Computed values

formula & symmetry & functional & V/N [Å^3/atom] & expt. \\
\hline
TiMoSiGe$_{3}$ & C2, monoclinic & DFT (PBEsol) & 15 & - \\
C$_{12}$H$_{4}$I$_{4}$O$_{2}$S$_{4}$ & P$\bar{1}$, triclinic & r2SCAN+D3(BJ) & 17 & volume 17.76 Å³/atom (300 K, diffraction) \\